First-principles data

When orthorhombic Zr2TaRu (Imm2, no. 44) is calculated with r²SCAN, the width of hyperbolic range is 0.00 eV and the mean interband ε2 from 800 to 2500 nm is 39.

Experimentally, unstrained Sr3Ti2O7 (I4/mmm) has an electronic permittivity of 4.7 (powder, infrared reflectivity fit). We ran PBEsol on n = 2 Ruddlesden–Popper Sr3Ti2O7 (+1.5% shear strain between [100] and [001]) and found that its lowest optical phonon at the zone centre (negative if imaginary) is 82.71 cm⁻¹, its mean electronic relative permittivity is 5.439 and its long-wavelength refractive index (mean over directions) is 2.332.

We ran r²SCAN on the (100) surface of Cs3PuO4(OH)2·3H2O (C2/c) (ending in half a plane of CsO over H, from the bulk band edges) and found that its surface ionization energy is 5.04 eV.

As measured, Li2IrSi3 (P63/mmc) has an electron–phonon coupling constant of 0.52 (polycrystal, by McMillan's formula, McMillan formula from Tc = 3.7 K and calorimetric Debye temperature). As measured, Li2IrSi3 (trigonal, P31c) has a superconducting temperature of 3.8 K (electrical resistivity). When hexagonal Li2IrSi3 (P6_3/mmc, no. 194) is calculated with r²SCAN, the electron phonon coupling lambda is 0.53, the three lowest branches share of lambda is 17 %, the superconducting temperature is 2.3 K, the superconducting temperature anisotropic is 2.5 K, the superconducting temperature by McMillan's formula is 2.6 K and the superconducting temperature by Allen and Dynes formula is 2.7 K.

We ran r²SCAN+U on rhombohedral InCr(BO3)2 (R-3, no. 148) and found that its net moment is 0.30 μB per atom.

When electrons in monoclinic Y2MgTe4 (C2/m, no. 12) is calculated with HSE06 with spin–orbit coupling, the highest power factor over relaxation time (300 K) is 21 ×10¹⁰ W/(m K² s), the highest power factor over relaxation time (600 K) is 48 ×10¹⁰ W/(m K² s) and the highest power factor over relaxation time (900 K) is 73 ×10¹⁰ W/(m K² s).

We ran r²SCAN on La3Au2Ga9 (Immm) and found that its absorption of a small sphere in water (400 to 700 nm) is 13 μm²/μm³ and its absorption of a small sphere in water (700 to 1350 nm) is 4.3 μm²/μm³.

When monoclinic Li3Ca2USe6 (C2/m, no. 12) is calculated with r²SCAN, the electron density of states mass is 14 m_e, the effective density of conduction states at 300 K is 1.3e+21 per cm³, the distance to the next conduction band of its spin is 0.00 eV, the hole density of states mass is 25 m_e, the effective density of valence states at 300 K is 3.1e+21 per cm³ and the distance to the next valence band of its spin is 0.23 eV.

When rhombohedral Ti4C3N (R-3m, no. 166) is calculated with r²SCAN, the vibrational free energy (50 K) is 82 meV/atom, the vibrational free energy (100 K) is 81 meV/atom, the vibrational free energy (200 K) is 77 meV/atom, the vibrational free energy (298 K) is 67 meV/atom, the vibrational free energy (600 K) is 2 meV/atom and the vibrational free energy (1000 K) is -137 meV/atom.

When rhombohedral ZnGaPS (R3m, no. 160) (at 600 K) is calculated with r²SCAN, the lattice thermal conductivity is 13 W/(m K), the isotopically pure lattice thermal conductivity is 14 W/(m K), the lattice thermal conductivity in 100 nm grains is 5.9 W/(m K), the lattice thermal diffusivity is 6.7 mm²/s, the isochoric heat capacity is 2.01 MJ/(m³ K) and the heat capacity weighted anharmonic linewidth percent of frequency is 2.7.

When CaPd2Al4 (P42/mnm) is calculated with r²SCAN, the calculated band gap is 0.00 eV.

We ran derived from r²SCAN and from diffusion Monte Carlo on cohesion (with LDA's fixed nodes) on monoclinic CaAl2O4 (P2_1/c, no. 14) and found that its cohesive energy per volume by diffusion Monte Carlo is 0.498 eV/Å³.

When orthorhombic Co2Mn3O8 (Pmn2_1, no. 31) is calculated with r²SCAN+U and PBEsol+U, the highest polar longitudinal frequency is 721 cm-1.

When triclinic C24H26N4O6S2 (P-1, no. 2) is calculated with r²SCAN+rVV10, the calculated least direct gap is 2.09 eV.

When S_Sn in 2H-SnS2 (P-3m1, no. 164) (in the growth that favours it most) is calculated with r²SCAN+rVV10 with HSE06 band edges (remark: further charges may be stable), the formation energy with Fermi level in mid gap is 1.77 eV.

We ran r²SCAN on double perovskite LiSm2IrO6 and found that its energy of formation is -2.57 eV per atom.